With r2SCAN, we obtain for orthorhombic HfRh5 (Cmmm, orthorhombic) (at 2 GPa) a mean atomic volume of 15 Å³ per atom. Calculations on monoclinic Ba4PN (P2/m, monoclinic) with r²SCAN+rVV10 yield a mean atomic volume of 42 Å³ per atom. With r2SCAN, we obtain for triclinic Li8TaO6 (P-1, triclinic) a mean atomic volume of 9 Å³ per atom. With PET-OMAD-S (machine-learned potential), we obtain for trigonal Nb2WSi3C6 (P3m1, trigonal) (+2% uniaxial strain along [1-100]) a mean atomic volume of 12 Å³ per atom. With r2SCAN, we obtain for Al2S3 (I41/amd) a mean atomic volume of 19 Å³ per atom. With PET-OMat-S (machine-learned potential), we obtain for SnZn3Se4 (I4/mmm) a mean atomic volume of 21 Å³ per atom. Calculations on Ba3Rh6PtB2 (R-3m) with r2SCAN yield a mean atomic volume of 18 Å³ per atom. With HSE06+D3, we obtain for orthorhombic SO2 (sulfur dioxide) (Aea2, orthorhombic) a mean atomic volume of 18 Å³ per atom. In experiments on it, the volume is 18.45 Å³/atom (143 K, diffraction). With PBEsol, we obtain for RbBO2 (R-3c) a mean atomic volume of 16 Å³ per atom. Measurements on it find a volume of 16.12 Å³/atom (293 K, diffraction). With optB88-vdW, we obtain for trigonal NiAuAl2 (P3m1, trigonal) a mean atomic volume of 15 Å³ per atom. With CHGNet 0.3.0 (machine-learned potential), we obtain for cubic perovskite strontium ferrate(IV) (Pm-3m, cubic) (+1% biaxial strain in the (111) plane) a mean atomic volume of 12 Å³ per atom. With r²SCAN+rVV10, we obtain for RbK2Au3P2 (R-3m) a mean atomic volume of 26 Å³ per atom. With r2SCAN, we obtain for tetragonal HfV2Pd9 (I4/mmm, tetragonal) a mean atomic volume of 15 Å³ per atom. Calculations on tetragonal SrGeP (P4/nmm, tetragonal) with r²SCAN+rVV10 yield a mean atomic volume of 26 Å³ per atom. Calculations on monoclinic Cs2RbAcBr6 (P21/c, monoclinic) with r²SCAN+rVV10 yield a mean atomic volume of 44 Å³ per atom. With r2SCAN, we obtain for Sc5Pd4Al (P4/mmm) a mean atomic volume of 18 Å³ per atom. Calculations on monoclinic C16H10HgN4S4 (C2, monoclinic) with r²SCAN+rVV10 yield a mean atomic volume of 12 Å³ per atom. Experimentally, it has a volume of 12.51 Å³/atom (105 K, diffraction). With r2SCAN, we obtain for cubic Mn2FeIn (F-43m, cubic) (remark: not the ground state) a mean atomic volume of 16 Å³ per atom. Calculations on tetragonal LaZr2Ir2 (I4/mmm, tetragonal) with PBEsol yield a mean atomic volume of 22 Å³ per atom. With r2SCAN, we obtain for cubic YCu3O4 (Pm-3n, cubic) a mean atomic volume of 11 Å³ per atom. Calculations on orthorhombic WAlO4 (Cmmm, orthorhombic) (-1% biaxial strain in the (001) plane) with r²SCAN-L yield a mean atomic volume of 10 Å³ per atom. As measured, unstrained WAlO4 (C2/m) has a volume of 9.78 Å³/atom (diffraction). Calculations on Hf5C4N (C2/m) with PET-OMat-S (machine-learned potential) yield a mean atomic volume of 12 Å³ per atom. Calculations on monoclinic K2HgSnI4 (C2/m, monoclinic) with r²SCAN+rVV10 yield a mean atomic volume of 40 Å³ per atom. With r2SCAN, we obtain for BaGe2O5 (C2/m) a mean atomic volume of 12 Å³ per atom.